{"compound": "PbSnSeTe", "space_group": "Amm2", "method": "RPA@r²SCAN", "E_form [eV per atom]": -0.43}
{"compound": "Ti2NiPtGe2", "space_group": "Pm", "method": "r²SCAN shifted to the HSE06 gap", "calculated onset–gap separation (E_onset − E_gap) [eV]": 0.76, "direct absorption edge (α = 10 μm⁻¹) [eV]": 1.81, "absorption coefficient at 589 nm from direct transitions [per μm]": 30, "ideal solar conversion efficiency of a 0.5 micron thick PV cell without phonon-assisted absorption [%]": 13.4}
{"compound": "Ni4GaGe", "space_group": "Pmc21", "method": "r2SCAN", "EFG Vzz (Ga) [×10²¹ V/m²]": 5.00, "EFG asymmetry (Ga)": 0.02, "unsigned quadrupole coupling constant (QCC) of Ga [MHz]": 20.7, "maximum gallium nuclear quadrupole resonance (NQR) frequency [MHz]": 10.3, "EFG Vzz (Ge) [×10²¹ V/m²]": 7.22, "EFG asymmetry (Ge)": 0.10}
{"compound": "Ti₃TeI₄Br₃", "space_group": "#156", "method": "r²SCAN+U+rVV10", "total magnetic moment per atom [μB per atom]": 0.00}
{"compound": "3R-NbS₂", "method": "HSE12s", "calculated band gap [eV]": 0.00, "experimental value": "NbS2 (P63/mmc): band gap = 0 eV (a metal, no gap)"}
{"compound": "MnCoAs₂", "space_group": "#58", "method": "r2SCAN", "unsigned quadrupole coupling constant (QCC) of Co [MHz]": 23.5, "maximum cobalt nuclear quadrupole resonance (NQR) frequency [MHz]": 4.94, "EFG Vzz (As) [×10²¹ V/m²]": 5.91, "EFG asymmetry (As)": 0.01, "unsigned quadrupole coupling constant (QCC) of As [MHz]": 44.4, "maximum arsenic nuclear quadrupole resonance (NQR) frequency [MHz]": 22.2}
{"compound": "Mg₂ZnGa₄", "space_group": "#139", "method": "r²SCAN, from the optical spectrum", "free-carrier plasma energy [eV]": 5.42}
{"compound": "Ba₂ZrSnO₆", "space_group": "#225", "method": "HSE06", "frequency of the lowest Γ-point optical mode (negative values denote imaginary frequencies) [cm-1]": 76.62}